DFT results

1. Sr2PtGe (P2_1/m), (103) face, outermost layer Sr0.5Pt0.5Ge0.5 (out of Sr2PtGe), subsurface Sr1.5Pt0.5Ge0.5 (out of Sr2PtGe) and Sr2PtGe: r²SCAN displacement of surface strontium atoms away from the middle of the slab -0.07 Å, displacement of surface germanium atoms away from the middle of the slab 0.28 Å, displacement of surface platinum atoms away from the middle of the slab -0.17 Å
2. CuGaSeS (Pmm2): r²SCAN bulk modulus B_0 78 GPa
3. interface of Ga0.75In0.25N with GaN (substrate: ZnO(0001)): HSE06+SOC barrier height for electrons going from the first layer to the second layer 0.573 eV, computed band gap E_g of the first layer 2.29 eV, computed band gap E_g of the second layer 3.04 eV
4. Ti3O3N2 (Cmcm), at 300 K: r²SCAN median mean free path of heat carriers 56 nm, median velocity of the phonons responsible for heat conduction 4.3 km s⁻¹, median τ of heat-carrying phonons 9.2 ps
5. Y4Pd3Pt (Pm): r²SCAN free-carrier plasma energy without interband screening 3.69 eV, minimum principal-axis bare plasma energy ħω_p,min 3.05 eV, energy of the lowest plasmon mode 11.37 eV, localized surface plasmon resonance quality factor −ε_1/ε_2 at 633 nm 0.13, solar absorptance α_s (opaque) 44 %, daylight transmission at 10 nm thickness 33 %
6. InAlSe2 (C2/c): r2SCAN+rVV10 energy above the convex hull 43 meV/atom, cohesive energy 3.74 eV atom⁻¹, theoretical density 4.76 g/cm³
7. ZnSnSbAs (I2_12_12_1), at 300 K: r2SCAN+rVV10 median mean free path of heat carriers 180 nm, median velocity of the phonons responsible for heat conduction 2.1 km s⁻¹, median τ of heat-carrying phonons 88 ps
8. ferroelectric orthorhombic HfO2, strontium–yttrium complex (SrHf–YHf): HSE (remark: shallow levels aren't counted) most negative thermodynamically stable charge state -3 e
9. NbRhZn (Imm2): r²SCAN wavelength of the dip in R(λ) 520 nm, dip reflectance 48 %
10. ZrTiSi (P4/nmm), neutral Zr-on-Ti antisite, 24-atom cell: r²SCAN near-Fermi-level density of states (DOS, window half-width ≈ 0.4 eV) 0.761 states/eV per atom
11. AgGa2Sn (C2/c): r²SCAN width of the energy range where the principal components of Re ε differ in sign 0.00 eV, average interband ε₂ between 800 and 2500 nm 76
12. PbCN2 (R-3m): optB86b-vdW theoretical density 5.93 g/cm³, energy above the convex hull of competing phases 115 meV/atom; vs expt.: PbCN2 (Pnma): density = 6.8 g/cm³
13. Cu2CdSiTe2Se2 (Fmm2), at 600 K: r2SCAN+rVV10 median mean free path of heat carriers 45 nm, median velocity of the phonons responsible for heat conduction 1.9 km s⁻¹, median τ of heat-carrying phonons 21 ps
14. La2AgCuO2Se2 (P-4m2): GW (G0W0 from r2SCAN) quasiparticle renormalization factor Z at the VBM 0.75, Z factor at the conduction band edge 0.80
15. BaZnOS (Cmcm): HSE computed smallest direct gap 3.69 eV, computed E_gap with SO coupling 3.40 eV; vs expt.: band gap = 3.9 eV (powder, diffuse reflectance)
16. Ca3Ga4Al4 (Immm): r²SCAN L* value 84, colour parameter a* 1, b* -1, chroma C* 2
17. C15H14N4O4 (P-1): r2SCAN+rVV10 m_h* (3° from b) 2.1 m_0, hole effective mass m_h* at 14° from [001] 6.0 m_0
18. BaCu2SiSe2Te2 (C2): HSE lowest zone-centre optic mode frequency (negative when imaginary) 38.21 1/cm
19. Ni3(PO4)2·8H2O (C2/m), at 300 K: r2SCAN+U+rVV10 wavenumber below which vibrational modes carry 50% of the heat current 76 1/cm, wavenumber below which vibrational modes carry 90% of the heat current 155 1/cm
20. MgAgScTe3 (Cm): PET-OMat-S (machine-learned potential) volume 34.7 Å³/atom
21. Hf4MnGa3 (Pmm2): r²SCAN electric field gradient V_zz at Mn -3.16 ×10²¹ V/m², asymmetry parameter of the electric field gradient at Mn 0.82, magnitude of the Mn quadrupole coupling constant 25.2 MHz, highest Mn NQR frequency 6.86 MHz
22. Nb3B4 (Immm): HSE12s lowest zone-centre optic mode frequency (negative when imaginary) 206.3 1/cm
23. Ge3Sn3C2 (Pmm2): HSE computed electronic band gap 0.00 eV
24. PaTc2Sn (Fm-3m): r²SCAN volume 18.6 Å³/atom